| Element | First electron affinity (eV) |
|---|---|
| potassium | 0.50 |
| terbium | 0.13 |
| cobalt | 0.66 |
| molybdenum | 0.75 |
| selenium | 2.02 |
| gold | 2.31 |